First-principles data

Within r2SCAN, rhombohedral TiMgBi₂O₆ (No. 146) is found to have an electron effective mass in the ab plane of 1.8 mₑ and a me* along c of 0.86 mₑ. Within r2SCAN+rVV10, a-La₂O₃-TiO₂ (41.3 mol% TiO₂, balance La₂O₃) (remark: a learned potential made the glass) is found to have a 300 K min. thermal conductivity (Cahill-Pohl) of 0.78 W/mK, a high-temperature k_min from the Cahill model of 0.86 W/mK, a longitudinal sound velocity vl of 4.68 km/s and a transverse speed of sound of 2.41 km/s. Within HSE06+SOC, conduction-band electrons in orthorhombic SnSr₂S₄ (No. 40) is found to have a 900 K Seebeck coefficient when doped to 1e+18 carriers per cubic centimeter of -574 μV/K, a 900 K Seebeck coefficient when doped to 1e+19 carriers per cubic centimeter of -378 μV/K, a 900 K Seebeck coefficient when doped to 1e+20 carriers per cubic centimeter of -196 μV/K and a 900 K Seebeck coefficient when doped to 1e+21 carriers per cubic centimeter of -69 μV/K. Within PBEsol, orthorhombic CuZnLa₂ (No. 38) is found to have a D_calc of 6.940 g/cm^3, an average nearest-neighbor distance of 2.857 Å, a lattice parameter a of 4.465 Å, a unit-cell edge length b of 3.758 Å, a c of 11.60 Å and an average distance from the Zn site to its 9 nearest neighbors of 3.018 Å. Within HSE06+D3(BJ), rhombohedral As₃SeS₂Cl₃ (No. 146) is found to have a direction-averaged hole mass mh (harmonic mean) of 0.901 mₑ, a highest Gamma-point phonon wavenumber of the calculated cell of 346.9 cm⁻¹ and an alloy formation enthalpy from the P3m1 parent compounds AsSeCl and AsSCl of 0.525 meV/atom. Within r2SCAN+U, triclinic Pu₃Cs₄O₁₀ (No. 2) is found to have a magnetic moment of 0.47 μB per atom. SmRuGe (P4/nmm) was studied in isotropic Eliashberg theory in r2SCAN, where its isotropic Eliashberg Tc (r2SCAN, SOC-corrected where applicable) equals 0.7 K. cubic GeTe (No. 225) was studied in HSEsol, where its formation energy from the elements equals -0.05 eV/atom. As measured, GeTe (R3m) has a formation enthalpy of -7.8 kcal/mol (298 K). Within TASK, hexagonal LiNaB₂C₂ (No. 187) is found to have a computed difference between the minimum direct gap and the fundamental gap with the TASK functional of 0.00 eV. Within r2SCAN, orthorhombic LiGeNbO₅ (No. 62) is found to have an elastic modulus c11 of 159 GPa, an elastic modulus c12 of 67.0 GPa, an elastic modulus c13 of 63.9 GPa, an elastic modulus c22 of 249 GPa, an elastic modulus c23 of 82.8 GPa and an elastic modulus c33 of 140 GPa. monoclinic CuCaSbTe₃ (No. 11) was studied in r2SCAN+rVV10, where its elastic modulus c11 equals 46.2 GPa, its elastic modulus c12 equals 25.0 GPa, its elastic modulus c13 equals 38.9 GPa, its elastic modulus c22 equals 89.7 GPa, its elastic modulus c23 equals 22.8 GPa and its elastic modulus c33 equals 56.0 GPa. Sc4Sb2PS (P2/m) was studied in r2SCAN, where its density of states at the Fermi level with spin-orbit coupling equals 0.32 per eV per atom. The point defect K(Ba) in triclinic BaAsF₇ (No. 2) (under the most favorable growth conditions for the defect) was studied in r2SCAN with HSE06 band edges, where its defect formation energy of the +1 charge state for EF at the valence band edge equals 1.13 eV, its defect formation energy of the 0 charge state for EF at the valence band edge equals 1.67 eV and its defect formation energy of the -1 charge state for EF at the valence band edge equals 3.22 eV. monoclinic In₂Ag₃La₄ (No. 12) was studied in r2SCAN, where its elastic modulus c44 equals 22.0 GPa, its elastic modulus c55 equals 9.4 GPa, its elastic modulus c66 equals 19.4 GPa, its elastic modulus c15 equals -1.7 GPa, its elastic modulus c25 equals -5.7 GPa and its elastic modulus c35 equals -5.0 GPa. Within r2SCAN, Pd3PtAg3 (R-3) is found to have a worst-axis ρ0λ of 20.5 ×10⁻¹⁶ Ω m². CaIn2Sn2 (P-3m1) was studied in HSE06, where its computed Eg equals 0.00 eV. Within r2SCAN+SOC, holes in the valence band of cubic YOF (No. 216) is found to have a (PF/τ)_max (300 K) of 55 ×10¹⁰ W/(m K² s), a (PF/τ)_max (600 K) of 81 ×10¹⁰ W/(m K² s) and a (PF/τ)_max (900 K) of 87 ×10¹⁰ W/(m K² s). tetragonal Rb₂Mg₂PBi (No. 99) was studied in PBEsol, where its lowest Γ-point phonon frequency excluding acoustic modes (imaginary reported as negative) equals 58.56 cm⁻¹. Within r2SCAN, rhombohedral ZrNb₃P₆O₂₄ (No. 146) is found to have a principal component of the electric field gradient at the zirconium site of 2.52 ×10²¹ V/m², an asymmetry parameter η of the Zr EFG tensor of 0.00, a Zr quadrupolar coupling constant CQ (absolute value) of 10.7 MHz and a highest nuclear quadrupole resonance frequency of zirconium of 3.22 MHz. Within r2SCAN, V2MnB2 (P4/mbm) is found to have a vanadium 3d density of states at the Fermi energy per eV per vanadium atom of 0.92, a manganese 3d density of states at the Fermi energy per eV per manganese atom of 0.77 and a boron 2p density of states at the Fermi energy per eV per boron atom of 0.077. Within r2SCAN, hexagonal PbAl₅Ba₅ (No. 187) is found to have a CIELAB lightness of 76, a colour parameter a* of 3, a color parameter b* of 1 and a chroma C* of 3. monoclinic InVO4 (C2/m) was studied in r2SCAN (remark: without LO-TO splitting), where its ω_max(Γ) equals 975 cm⁻¹. In the lab, InVO4 (Cmcm) shows a highest zone-centre phonon of 918 cm⁻¹ (Raman). a-ZrO₂ with a CoTl overlayer was studied in r2SCAN (remark: a learned potential made the glass), where its work function of the metal surface exposed by separating the interface equals 3.691 eV and its unrelaxed W_sep equals 0.291 J m-2. The (101) facet of orthorhombic Bi₂Ni₂CoS₂ (No. 24) was studied in RPBE, where its hydrogen adsorption energy calculated with the RPBE functional equals -0.40 eV.